4H-stannic sulfide in P6$_3$mc, hexagonal, biaxial ε$_∥$ = +2%, (0001) plane by HSE06+D3(BJ) → calculated band gap 1.97 eV; vs experimental value: unstrained SnS2 (4-layer polytype, P63mc): band gap 2.22 eV (optical absorption)
VHfSc$_2$O$_6$ in R3, rhombohedral by DFT-HSE06 → calculated band gap 2.92 eV
Sn$_2$FeTe$_2$F$_2$ in P$\bar{4}$m2, tetragonal by DFT-HSE06 → calculated band gap 0.93 eV
high-pressure clinoenstatite (magnesium metasilicate) in C2/c, monoclinic by GW (G0W0 from r2SCAN) → calculated band gap 8.30 eV; vs experimental value: MgSiO3 (enstatite, Pbca): band gap 8.8 eV (300 K, normal-incidence specular reflectance)
C$_{13}$H$_{16}$N$_4$O$_4$S in P$\bar{1}$, triclinic by DFT-HSE06 → calculated band gap 2.74 eV
AlIrV$_2$ in F$\bar{4}$3m, cubic by DFT-HSE06 → calculated band gap 0.00 eV
Sc$_2$YGe in P4$_2$/n, tetragonal by DFT-r2SCAN → calculated band gap 0.00 eV
calcium dioxide in Immm, orthorhombic, (001) face, 6.8 Å slab by DFT-HSE06 → calculated band gap 3.78 eV
FeCs$_3$Br$_5$ in I4/mcm, tetragonal by r2SCAN+U+rVV10 → calculated band gap 2.81 eV
Au$_6$Cu$_2$Mg in C2/m, monoclinic by DFT-r2SCAN → calculated band gap 0.00 eV
V6O7F5 in Pm by DFT-HSE06 → calculated band gap 0.37 eV
Zn$_2$Mg$_3$La$_2$ in C2/m, monoclinic by DFT-r2SCAN → calculated band gap 0.00 eV